{"formula": "TaTiMo", "sg": "P3m1, trigonal", "xc": "optB88-vdW", "D(E) averaged from about 0.2 eV below to about 0.2 eV above EF [states/eV per atom]": 1.165}
{"formula": "ScGaAlN3", "sg": "I4mm, tetragonal", "case": "applied [110]–[001] shear of +1.5%", "xc": "PBEsol", "computed smallest valence-to-conduction band gap at the same k-point [eV]": 0.710}
{"formula": "hexagonal close-packed silver", "xc": "r2SCAN", "remark": "without LO-TO splitting", "top zone-centre optical mode [cm-1]": 166}
{"formula": "Pd3Nb2Se8", "sg": "Pbam, orthorhombic", "case": "(001) plane strained biaxially by -1%", "xc": "PBEsol", "remark": "doubtful", "hole effective mass mh* harmonically averaged over directions [m_0]": 0.758}
{"formula": "CdBeSSe", "sg": "P3m1", "xc": "LDA", "computed smallest valence-to-conduction band gap at the same k-point [eV]": 1.817}
{"formula": "Cs2SrMgBi2", "sg": "Pccm", "xc": "r²SCAN+rVV10", "net spin moment [Bohr magnetons per atom]": 0.00}
{"formula": "TlAg2GaTe4", "sg": "I-4, tetragonal", "xc": "r²SCAN+rVV10", "net spin moment [Bohr magnetons per atom]": 0.00}
{"formula": "CaYSnN3", "sg": "P3m1", "xc": "r2SCAN", "mass density [g/cm³]": 5.83, "formation energy with respect to competing phases [meV per atom]": 61, "E_coh per atom [eV atom⁻¹]": 4.97}
{"formula": "Ca3Ti2ON4", "sg": "Immm, orthorhombic", "xc": "r²SCAN+rVV10", "net spin moment [Bohr magnetons per atom]": 0.00}
{"formula": "GeSi2O6", "sg": "C2, monoclinic", "xc": "HSE06", "computed minimum direct band gap [eV]": 6.99}
{"formula": "CsBeAuS2", "sg": "Cmme, orthorhombic", "xc": "HSEsol", "formation energy [eV atom⁻¹]": -0.97}
{"formula": "KYS2", "sg": "R-3m, rhombohedral", "case": "(0001) plane strained biaxially by -1.5%", "xc": "PBE", "computed band gap Eg [eV]": 2.16, "lab value": "KYS2 (R-3m): band gap = 4.01 eV (doped, band edge in photoluminescence excitation)"}
{"formula": "LiMg4Au5Ge5", "sg": "I-4, tetragonal", "case": "wavelength: 633, thickness: 10", "xc": "PBEsol", "reflectance contrast between polarisations at 633 nm [points]": 0}
{"formula": "TlMnRhSe3", "sg": "P6_3mc, hexagonal", "xc": "r2SCAN", "magnetization allowing for noncollinear spins [T]": 0.00, "net magnetisation per magnetic atom with non-collinear spins allowed [Bohr magnetons]": 0.00}
{"formula": "cubic thallium manganese chloride", "xc": "r²SCAN linear response", "spin-wave bandwidth (linear response) [meV]": 22, "linear-response Curie–Weiss temperature ΘCW [K]": -225, "spin-wave velocity vsw from linear-response theory [km/s]": 9.5, "lab value": "Curie-Weiss temperature = -231 K (powder, fit above 160 K)"}
{"formula": "Sr4Ti5P2O9", "sg": "P4/mmm, tetragonal", "xc": "a learned potential, on a structure that the potential relaxed and DFT didn't", "MLIP-relaxed volume (no DFT relaxation) [A^3/atom]": 13.44, "MLIP formation energy (MLIP-relaxed structure, no DFT relaxation) [eV atom⁻¹]": -2.887, "machine-learned force field energy above the hull of competing phases (MLFF-optimised geometry, not optimised by DFT) [meV per atom]": 31}
{"formula": "RhAsO4", "sg": "Cmcm, orthorhombic", "xc": "r2SCAN", "formation energy [eV atom⁻¹]": -1.09}
{"formula": "Co7Cu", "sg": "C2/m, monoclinic", "case": "under uniaxial strain of +1% in the [001] direction, other dimensions fixed", "xc": "MACE-MPA-0 (machine-learned potential)", "elastic strain energy [meV per atom]": 0.909, "uniaxial normal stress (compression negative) [GPa]": 2.615}
{"formula": "CrIr3", "sg": "P63/mmc", "xc": "PBE", "mass density [g/cm³]": 18.90, "formation energy with respect to competing phases [meV per atom]": -110, "E_coh per atom [eV atom⁻¹]": 6.76, "electronic density of states at the Fermi level N(EF) [per eV per atom]": 0.77}
{"formula": "Y2SnTe5Se2", "sg": "Cmcm", "xc": "r²SCAN+rVV10, from the optical spectrum", "Drude plasma frequency [eV]": 5.83}
{"formula": "KNa2AuTe", "sg": "I4mm, tetragonal", "case": "temperature: 300", "xc": "PET-OMAD, anharmonic (SCPH), static frequency at 300 K (on a structure that the potential relaxed and DFT didn't)", "static frequency of the lowest-lying zone-centre optic mode at 300 K by SCPH with a machine-learning interatomic potential [cm-1]": 49}
{"formula": "TcIr3PtBe3", "sg": "P4mm, tetragonal", "xc": "PBEsol", "net spin moment [Bohr magnetons per atom]": 0.00}
{"formula": "CaLaSi4", "sg": "I-4m2, tetragonal", "xc": "linear response in PBEsol", "electron-phonon interaction constant λ": 0.46}
{"formula": "KCu2NbS4", "sg": "P-42m, tetragonal", "xc": "HSEsol", "computed band gap Eg [eV]": 2.84}